First-principles data

Crystal; Symmetry; System; Method; Remark; Computed band gap [eV]; experiment
Cs2AgInCl6 double perovskite; Fm-3m; -; PBEsol; -; 0.79; -
Al2RaSe4; I422, tetragonal; -; HSE06; -; 4.08; -
Br4Cs2I2Te; I4/mmm, tetragonal; -; HSE06; -; 2.28; Br4Cs2I2Te (alloy, Fm-3m): optical gap = 1.73 eV (300 K, UV-visible absorption onset)
Ag3AuY2; P4mm, tetragonal; -; r2SCAN; -; 0.00; -
Zr2O3 (dizirconium trioxide); Pnma, orthorhombic; -; HSE06; -; 0.67; -
Ga4La; Imma, orthorhombic; -; r2SCAN; -; 0.00; -
ErCu3Fe4O12; Im-3; -; HSE06; 4f levels left out; 2.04; -
CS3Sc4; Cmmm, orthorhombic; -; LDA; -; 0.00; -
HfTiVSe6; Cm; +3% uniaxial strain along [010]; HSE06+D3(BJ); -; 0.00; -
NaLiCa4Sb2O2; P-4m2; -; G0W0 with spin-orbit coupling; -; 2.17; -
TaTe4W; Pmn2_1, orthorhombic; -; HSE06; -; 0.00; -
BiDyRb2Se4; P2/m, monoclinic; -; r2SCAN+rVV10; 4f levels left out; 2.15; -
GdO4Rb5; Pmmn, orthorhombic; -; HSE06; -; 3.04; -
AsCsNa2; Pmmn, orthorhombic; -; HSE06; -; 0.77; -
AgCl6K3Tl2; C2/m, monoclinic; -; HSE06; -; 4.67; -
C16H30CrO4P2; P-1, triclinic; -; HSE06; -; 4.37; -
CrMg2O11V3; P-1, triclinic; -; HSE06; -; 3.73; -
K2LiNp3S8; P1; -; HSE06; -; 1.50; -
rhombohedral S; R-3; -; DD-r2SCANH; -; 4.12; S (Fddd): band gap = 2.65 eV (298 K)
ilmenite-type calcium metastannate; -; -; HSEsol; -; 4.68; band gap = 4.4 eV (powder, optical absorption)
CaKP; P4/nmm, tetragonal; -; HSE06; -; 2.41; -
Ga2O7Si2; P2_1/c, monoclinic; -; GW (G0W0@HSE06); -; 7.60; -
AlOBr (aluminum oxide bromide); Pca2_1, orthorhombic; -; rev-vdW-DF2; -; 2.94; -
BaGa4Se7 (BGSe); Pc, monoclinic; -; PBE+D3; -; 1.62; band gap = 2.73 eV
C9H21CuIN3; P-1, triclinic; -; HSE06; -; 4.20; -
C13H8Cl2N6O2; P-1; -; HSE06; -; 2.66; -
BiO2 (dibismuth tetroxide); C2/c, monoclinic; [100] axis strained by -2.4%, remaining dimensions unchanged; DD-RSH-CAM; -; 2.98; unstrained BiO2 (C2/c): optical gap = 2.0 eV (at an unstated temperature)
CsFeScF6; C2; -; HSE06; -; 4.09; -
Ge3S2SeTe3; R3; -; HISS; -; 0.00; -
ZnWN2; P63/mmc; -; LAK; -; 0.62; -
Al2As2Ga2O9; Pbam, orthorhombic; -; r2SCAN; -; 4.09; -
BaCaO6Os; P3, trigonal; -; sX-LDA; -; 1.47; -